Task: estimate the HSE06 result for CdKAs in P4/nmm.
Answer: calculated direct band gap 0.83 eV and calculated band gap with SOC 0.73 eV

In the lab, GeSe (Pnma) shows a smallest direct gap of 1.21 eV (orthorhombic layered, 300 K, photoreflectance).
Task: estimate the HSE06 result for α-GeSe in Pnma.
Answer: calculated direct band gap 1.43 eV

Task: estimate the HSE06 result for GaTbTeO6 in P312 (remark: 4f levels left out).
Answer: calculated direct band gap 5.41 eV, calculated band gap with SOC 5.18 eV and calculated smallest same-k valence-to-conduction gap with SOC 5.39 eV

Task: estimate the r2SCAN+rVV10 result for C18H16N2O2 in P-1.
Answer: calculated direct band gap 2.18 eV